DFT results

Formula; Symmetry; Theory; Result; expt.
LiZnGaO3; Cmc21; HSE06; "calculated least direct gap 3.87 eV; density 4.74 g/cm³"; -
Cu6W5S10Br6; No. 8; HSE06; calculated least direct gap 2.34 eV; -
Ra2MgS3; No. 62; r2SCANh; "calculated least direct gap 3.49 eV; calculated band gap with spin-orbit coupling 3.44 eV; density 5.34 g/cm³; energy above competing phases -5 meV/atom"; -
cubic BaTiO3; No. 221; r2SCAN; calculated least direct gap 2.28 eV; band gap 3.41 eV (thermal gap from high-temperature equilibrium conductivity (above 600 C), conductivity minimum vs PO2)
LaCu2BS4; No. 40; r2SCAN; calculated least direct gap 1.70 eV; -
BaAg2Te2; No. 139; HSE06; calculated least direct gap 1.54 eV; -
half-Heusler FeZrTe; -; HSE06; calculated least direct gap 2.54 eV; -
LiAuF4; C2/m; HSE06; "calculated least direct gap 4.46 eV; density 5.74 g/cm³; energy above competing phases 24 meV/atom"; -
rock-salt RaSe; Fm-3m; r2SCAN+rVV10; calculated least direct gap 2.59 eV; -
BaPbBr4; No. 141; HSE06; calculated least direct gap 4.37 eV; -
MgCuP; No. 216; HSE06; calculated least direct gap 1.77 eV; -
K4HgP2; R-3m; HSE06; "calculated least direct gap 1.66 eV; density 2.75 g/cm³; energy above competing phases -79 meV/atom"; -
Li4SrBi2; No. 166; HSE06; calculated least direct gap 1.26 eV; -
Cs8Se3; No. 221; HSE06; calculated least direct gap 0.61 eV; -
CdI2-type MnI2; -; HSE06; calculated least direct gap 3.71 eV; MnI2 (P-3m1): band gap 4.4 eV (film, 1 layer, scanning tunnelling microscopy and spectroscopy)
LiTlBaMgF6; F-43m; HSE06; "calculated least direct gap 6.61 eV; density 5.94 g/cm³; energy above competing phases 19 meV/atom"; -
Na2LiNb2O6; No. 148; r2SCAN; calculated least direct gap 0.65 eV; -
Ga2SnBr8; No. 12; HSE06; calculated least direct gap 3.79 eV; -
NaH2F3; No. 11; PBE; calculated least direct gap 7.02 eV; -
Li5TlO3; No. 160; r2SCANh; "calculated least direct gap 2.71 eV; density 4.88 g/cm³"; -
CsCl-type CsI; Pm-3m; HSE06; calculated least direct gap 5.05 eV; band gap 6.0 eV
(AsBr3)(BrCl)3; No. 146; HSE06; calculated least direct gap 3.49 eV; -
CsSrI3; No. 63; r2SCAN; calculated least direct gap 4.39 eV; -
PbHf2O5; No. 38; HSE06; "calculated least direct gap 4.23 eV; density 9.44 g/cm³; energy above competing phases 70 meV/atom"; -